lithium periodate in No. 14 by hybrid DFT (HSE06) => calculated E_gap 4.22 eV
BaCu2TiS4 in No. 23 by hybrid DFT (HSE06) => calculated E_gap 1.70 eV
Nb8B8O31S in Cm by r2SCANh => calculated E_gap 2.95 eV
Y2ZnNiO6 in No. 148 by r2SCAN+U => calculated E_gap 1.61 eV
Mg2Ni3In in No. 166 by WC => calculated E_gap 0.00 eV
molybdenum ditelluride in No. 186, 2D form, 2-layer stack by HISS => calculated E_gap 1.52 eV [measured: MoTe2 (P63/mmc): optical gap 1.1 eV (nanostructure, 1 layer, absorption spectrum)]
CaCr2S4 in No. 10, UUD spin structure by DFT-PBEsol => calculated E_gap 0.37 eV
Ta4NbV2 in No. 11 by DFT-PBEsol => calculated E_gap 0.00 eV
LiHgPS4 in No. 82 by DD-r2SCANH with spin-orbit coupling => calculated E_gap 3.54 eV
Ca2NpMoO6 in No. 14 by hybrid DFT (HSE06) => calculated E_gap 1.63 eV
C8H5NiS5 in No. 4, at 1.5 GPa by HSE06+D3(BJ) => calculated E_gap 1.09 eV
K2NaAlBi2 in Ibam by r2SCAN+rVV10 => calculated E_gap 1.01 eV
wolframite-type MgWO4 in P2/c by DFT-PBEsol => calculated E_gap 3.34 eV [measured: optical gap 4.17 eV (at an unstated temperature, by ultraviolet–visible spectroscopy, on a sample made by solid-state reaction)]
InGaS3 in Cmc21 by hybrid DFT (HSE06) => calculated E_gap 2.77 eV [measured: InGaS3 (P61): band gap 2.73 eV (imaging spectroscopic ellipsometry)]
ordered Sr0.5Ca0.5Au5 in No. 47 by DFT (r2SCAN) => calculated E_gap 0.00 eV
CsPt2Se3 in R-3m by DFT (r2SCAN) => calculated E_gap 1.25 eV
Cu3Sc2AlO6 in No. 12 by hybrid DFT (HSE06) => calculated E_gap 3.56 eV
KMgCuS2 in P2/c, at 4.5 GPa by hybrid DFT (HSE06) => calculated E_gap 3.18 eV
LiPaAsN in No. 129 by hybrid DFT (HSE06) => calculated E_gap 0.45 eV
Sr2Rh5Cu5 in No. 47 by DFT (r2SCAN) => calculated E_gap 0.00 eV
NaLiH4O2BrI in No. 6 by DD-r2SCANH => calculated E_gap 6.59 eV
MnTeO4 in P2/c by hybrid DFT (HSE06) => calculated E_gap 1.34 eV
Cs4HfS4 in I-42m by hybrid DFT (HSE06) => calculated E_gap 4.04 eV
Au2AgIn2Sn in P-4m2 by WC => calculated E_gap 0.00 eV
PbRe2O8 in P-3 by hybrid DFT (HSE06) => calculated E_gap 4.89 eV
Ge2Si2OS7 in No. 88 by hybrid DFT (HSE06) => calculated E_gap 3.72 eV
RbSc2InS4 in P-6m2 by hybrid DFT (HSE06) => calculated E_gap 1.85 eV
LaNi5In in No. 194 by DFT (r2SCAN) => calculated E_gap 0.00 eV
C8H12Br4CuN6 in No. 14 by hybrid DFT (HSE06) => calculated E_gap 2.30 eV
ScGaAl2N4 in Pm by DD-RSH-CAM => calculated E_gap 4.79 eV
MgZnGe2As4 in I-4 by GW (G0W0@r2SCAN) => calculated E_gap 1.27 eV
Ba4ZnGaN4 in No. 12 by optB86b-vdW => calculated E_gap 0.00 eV